Experimental results

[lab-measured] LaZn (B2 (CsCl type), Pm-3m, Z = 1): unit cell volume = 52.73 Å³
[lab-measured] K2S (Fm-3m, 12 atoms per cell, diffraction): unit cell volume = 406.4 Å³
[lab-measured] BP (zincblende, F-43m, 8 atoms per cell, 298 K): unit cell volume = 93.45 Å³
[lab-measured] Si3Ir (P63mc, Z = 2, diffraction): unit cell volume = 108.6 Å³
[lab-measured] C9H10N2 (P21, Z = 2, 153 K, diffraction): unit cell volume = 392 Å³
[lab-measured] Ca3CoRhO6 (R-3c, hexagonal axes, Z = 6): unit cell volume = 786.9 Å³
[lab-measured] ErB4Rh4 (I41/acd, 72 atoms per cell, diffraction): unit cell volume = 824.1 Å³
[lab-measured] ScCoP (Pnma, Z = 4, X-ray diffraction): unit cell volume = 165.7 Å³
[lab-measured] TlAgI2 (I4/mcm, 16 atoms per cell, diffraction): unit cell volume = 532.8 Å³
[lab-measured] BaHoFe2O5 (Pmmm, 9 atoms per cell, diffraction): unit cell volume = 117.1 Å³
[lab-measured] C6H5O2NS3 (P21/c, 68 atoms per cell, 150 K, diffraction): unit cell volume = 841.4 Å³
[lab-measured] Ag3RuO4 (P4122, Z = 4, 293 K, diffraction): unit cell volume = 424.9 Å³
[lab-measured] MoIr3 (MgCd3 type, P63/mmc, 8 atoms per cell): unit cell volume = 114.3 Å³
[lab-measured] Ge (diamond cubic, Fd-3m, 8 atoms per cell, literature value): unit cell volume = 181.1 Å³
[lab-measured] Sr3Fe2O7 (P4/mmm, Z = 4, diffraction): unit cell volume = 605 Å³
[lab-measured] V2PbO6 (Pnma, 36 atoms per cell): unit cell volume = 457.6 Å³